DFT results

crystal  symmetry  case  method  V/N [Å³/atom]  experiment
fergusonite YNbO4  -  -0.75% (010) biaxial strain  hybrid DFT (HSE06)  12.1  unstrained YNbO4 (C2/c): volume 12.36 Å³/atom (diffraction)
NiAs-type CrTe  P6_3/mmc  -  DFT (r2SCAN)  23.8  volume 21.31 Å³/atom (diffraction)